Co4DyB4 (P42/nmc, no. 137) was studied in r2SCAN, where its electronic density of states at the Fermi level N(E_F) equals 0.38 per eV per atom.
Within LDA, the (11-20) Zn4HgSTe4 surface (R3m, no. 160) (8.5 Å film) (remark: doubtful: it includes the strain energy of another functional's geometry) is found to have a surface formation energy of 0.3 J/m².
Within revPBE, Rh3Sc (Pm-3m, no. 221) is found to have an E_f of -0.6 eV per atom. Measurements on Rh3Sc (Pm-3m) find a formation enthalpy of -206.8 kJ/mol (powder, direct synthesis calorimetry).
CaAuAl6 (P4/mmm) was studied in r2SCAN, where its atomic volume equals 20 Å3/atom.
Hf3RhPd2Al3 (P-62m) was studied in r2SCAN, where its plasma energy equals 3.19 eV, its root mean square (RMS) electron velocity on the Fermi surface equals 3.36 ×10⁵ m/s, its electrical resistivity times electron MFP equals 17.8 ×10⁻¹⁶ Ω m², its smallest principal plasma frequency equals 2.34 eV, its Drude plasma energy (maximum over directions) equals 4.42 eV and its figure of merit ρλ along the optimal transport axis equals 9.96 ×10⁻¹⁶ Ω m².
MnGe4Se5 (I4, no. 79) was studied in r2SCAN, where its ρ equals 5.45 g/cm3.
Ba2Mg2P3 (C2/m) was studied in r²SCAN+rVV10, where its m_h* (∥ b) equals 0.42 mₑ, its hole effective mass perpendicular to the ab plane equals 1.1 mₑ and its hole effective mass along the a axis equals 11 mₑ.
Within HSE06, Zn2SrRb3F9 (P-3m1, no. 164) is found to have a calculated band-gap energy of 7.1 eV.
A H interstitial defect (H_i) in 2H-WS2 (P63/mmc, no. 194) was studied in HSE06, where its charge-state transition level (+/0) referenced to the VBM equals 1.02 eV, its donor ionization energy (+/0) equals 0.49 eV, its acceptor ionization energy (0/-) equals 1.18 eV and its charge-state transition level (0/-) under the CBM equals 0.33 eV.
Within r2SCAN, RuVTa2 (P4/mmm, no. 123) is found to have a bare intraband plasma frequency ħω_p of 5.05 eV, a ħω of the lowest plasmon of 16.44 eV, a percentage of solar radiation absorbed by an opaque slab of 38 %, a T_lum (film thickness 10 nm) of 13 %, a width of the photon-energy range with hyperbolic dispersion of 0.00 eV and an average interband contribution to Im(ε) in the 800–2500 nm range of 43.
Within r2SCAN, Ga2La6Ge (Immm, no. 71) is found to have a number of electrons in occupied 5d states per La atom of 2.1, a lanthanum 5d band centre (filled states only, Fermi level at zero) of -1.22 eV, a number of electrons in occupied 4f states per La atom of 0.1, a lanthanum 4f band centre (filled states only, Fermi level at zero) of -0.84 eV, a number of electrons in occupied 4s states per Ga atom of 1.1 and a gallium 4s band centre (filled states only, Fermi level at zero) of -5.76 eV.
Ti2B (Fm-3m, no. 225) was studied in r2SCAN, where its bulk modulus K equals 137 GPa.
Within r2SCAN, ScAc2TmS6 (P21/c, no. 14) is found to have an atomic volume of 25 Å3/atom.
RhYbSr3O6 (R-3c, no. 167) was studied in r2SCAN, where its electric field gradient V_zz at Sr equals 4.27 ×10²¹ V/m², its quadrupole asymmetry parameter for strontium equals 0.44, its magnitude of e²qQ/h at the Sr site equals 31.5 MHz, its maximum strontium nuclear quadrupole resonance (NQR) frequency equals 5.17 MHz, its electric field gradient V_zz at Rh equals 5.45 ×10²¹ V/m² and its quadrupole asymmetry parameter for rhodium equals 0.00.
Within r2SCAN, ZrHf2C3 (P-3m1, no. 164) is found to have a perceptual lightness L* of 71, a color coordinate a* of 1, a yellowness (b*) of 4 and a colour coordinate C* (CIELAB) of 4.
CoW2 (I4/mcm, no. 140) was studied in r²SCAN+SOC, where its MAE/V equals 1.39 MJ/m³ and its anisotropy energy E_ani equals 0.36 meV per magnetic atom.
WK2O2F4 (C2/m, no. 12) was studied in r2SCAN, where its energy above the ground-state hull equals 119 meV atom⁻¹, its cohesive energy E_c equals 4.85 eV per atom, its ρ equals 4.52 g/cm3 and its heat of formation with spin-orbit effects included equals -2.744 eV per atom.
a rock-salt MgO(100)/cubic SrTiO3(100) heterostructure was studied in r²SCAN+rVV10 with dielectric-dependent hybrid r²SCAN band edges (remark: this method missed its lab check), where its band offset VBM(film) − VBM(substrate) equals -1.30 eV and its band offset CBM(film) − CBM(substrate) equals 3.75 eV. In experiments on the interface of MgO with SrTiO3, the valence band offset is 0 eV (in size).
Ta2MnCu3K6Se4S8 (Fddd, no. 70) was studied in r²SCANh, where its atomic volume equals 27 Å3/atom.
Within r²SCAN+rVV10, C30H24N6 (P-1) is found to have a ΔE(VB1–VB2) of 0.01 eV.
ordered YMg0.2Zn0.8 (P4/mmm, no. 123) was studied in r2SCAN, where its average volume of yttrium atoms by Bader partitioning equals 18.7 Å^3, its average volume of magnesium atoms by Bader partitioning equals 29.2 Å^3 and its average volume of zinc atoms by Bader partitioning equals 28.4 Å^3.
Ga5InBAs7 (R3m, no. 160) (+3% uniaxial strain along [0001]) was studied in r2SCAN, where its softest optical mode frequency at q = 0 (negative if unstable) equals 34.64 cm^-1.
Valence-band holes in CdAg2GeTe2Se2 (C2, no. 5) was studied in HSE06+SOC, where its peak τ-scaled power factor σS²/τ at 300 K under the constraint abs(S) ≥ 100 μV K⁻¹ equals 5.7 ×10¹⁰ W/(m K² s) and its peak τ-scaled power factor σS²/τ at 600 K under the constraint abs(S) ≥ 100 μV K⁻¹ equals 28 ×10¹⁰ W/(m K² s).
Within r²SCAN+rVV10, KFe(CO)3(CN)3 (R-3) (remark: without LO-TO splitting) is found to have a highest optical phonon frequency at Γ of 2230 cm^-1.
Within r²SCAN+U, V2MgO4 (P1, no. 1) is found to have an electron effective mass at 4° from the b axis of 7.3 mₑ and a CB effective mass m_e* at 10° from the a* direction of 33 mₑ.
ordered Sc0.6In0.4N (C2/m, no. 12) was studied in r2SCAN, where its calculated minimum vertical gap between the valence and conduction bands equals 2.04 eV.
Within r²SCAN+rVV10 with HSE06 band edges, a cubic CuCl(110)/cubic ZrO2(110) heterostructure, fit 2 is found to have a band offset VBM(film) − VBM(substrate) of 2.59 eV and a band offset CBM(film) − CBM(substrate) of -0.0395 eV.
K2HfF6 (C2/c) was studied in r2SCAN, where its calculated band-gap energy equals 7.2 eV.
Ga2CaO4 (Fd-3m, no. 227) was studied in GFN1-xTB (tight binding), where its softest optical mode frequency at q = 0 (negative if unstable) equals 80.84 cm^-1.
Sn2VZr8 (Immm, no. 71) was studied in r2SCAN, where its density of states at the Fermi energy including spin-orbit interaction equals 0.79 per eV per atom.
Within r2SCAN, InIr5Sc6 (Immm, no. 71) is found to have a reflectance trough wavelength of 450 nm and a reflectivity at the dip wavelength of 30 %.
Within r²SCAN+U, V3Tl2RbF12 (R-3m, no. 166) is found to have an energy above the ground-state hull of 8 meV atom⁻¹, a ρ of 4.98 g/cm3 and a heat of formation with spin-orbit effects included of -2.927 eV per atom.